{"formula": "(001)-oriented Zn2Hg2TeSe3 surface", "sg": "C2", "xc": "r2SCAN+rVV10", "E_surf [J/m^2]": 0.42}
{"formula": "Pb5S2SeTe2", "sg": "I4mm", "case": "at 2 GPa", "xc": "HSE03", "calculated smallest valence-to-conduction band gap at the same k-point [eV]": 0.593}
{"formula": "GeSbTe3", "case": "Se substituting for Sb in a sheet, 1 in 8", "xc": "DFT (r2SCAN)", "a-axis length [angstrom]": 4.112, "unit cell dimension b [angstrom]": 7.087, "z_max − z_min of the atomic positions [angstrom]": 7.371, "⟨d⟩ from the doped site to its 6 NNs [angstrom]": 2.939, "areal strain based on area per atom [%]": -0.239}
{"formula": "3R-AgNiO2", "sg": "R-3m", "xc": "hybrid DFT (HSE06)", "magnitude of the largest Ni magnetic moment within atomic spheres [μ_B]": 1.04, "experiment": "AgNiO2 (2H delafossite, charge-ordered tripled cell, P6322): ordered moment = 1.552 μB (for Ni, 4 K, neutron powder diffraction)"}
{"formula": "TeO2 (tellurium dioxide)", "sg": "C2/c", "case": "oxygen vacancy defect, in the growth that favours it most", "xc": "r2SCAN+rVV10 with HSE06 band edges", "formation energy ΔEf with the Fermi level at the center of the bandgap [eV]": 1.31}
{"formula": "WNa6P4", "sg": "P63mc", "xc": "DFT (r2SCAN)", "largest electro-optic tensor element rij [pm/V]": 6.87, "maximum n³r [pm/V]": 103, "maximum n³r/ε with ε along the applied field [pm/V]": 9.69}
{"formula": "CdBeSeTe", "sg": "Pmm2", "case": "+1.5% biaxial strain in the (100) plane", "xc": "DFT (LDA)", "E(ε) − E(0) [meV/atom]": 3.775, "average of the two in-plane principal stresses (tension taken as positive) [GPa]": 1.687}
{"formula": "Zn2Ag2CaBa", "sg": "P-3m1", "xc": "MS-B86bl", "volume per atom [A^3/atom]": 26.2}